Computed values

Crystal	Space group	Method	Vibrational entropy at 50 K [J/(mol K)]	Vibrational entropy at 100 K [J/(mol K)]	Vibrational entropy at 200 K [J/(mol K)]	Vibrational entropy at 298 K [J/(mol K)]	Vibrational entropy at 600 K [J/(mol K)]	Vibrational entropy at 1000 K [J/(mol K)]	expt.
Ba2OSe	Pnma	r²SCAN+rVV10	29.2	69.6	126.4	163.2	231.2	281.6	-
LiSr3NbO6	R-3c	r²SCAN	21	78	187	272	444	580	-
Sr-åkermanite (Sr2MgSi2O7)	P-421m	r²SCAN	16	59	148	222	390	532	standard entropy = 56.62 cal/(mol K) (298 K)
LiLa2SbO6	P21/c	r²SCAN	17	58	144	216	370	492	-
BaCF	#12	r²SCAN	10.8	32.4	69.6	95.1	143.1	179.7	-
Bi3ScS6	#148	r²SCAN+rVV10	58	142	274	364	532	658	-
zircon-type ScVO4	#141	r²SCAN	4.8	24.0	70.8	110.4	196.8	268.2	-
C5H7CdCl2N3O3	#2	r²SCAN+rVV10	40	105	216	307	519	722	-
CuIn5Se8	#216	r²SCAN+rVV10	85	224	428	560	799	976	-
CCTO (CaCu3Ti4O12)	-	r²SCAN	14	70	222	360	662	904	standard entropy = 368.4 J/(mol K) (polycrystal, 298.15 K, low-temperature adiabatic and relaxation calorimetry)
CuGaRhO4	#91	r²SCAN	8.4	31.5	83.3	130.9	235.2	320.6	-
YRh2PtB	#123	r²SCAN	17.5	57.0	118.5	160.5	241.5	304.0	-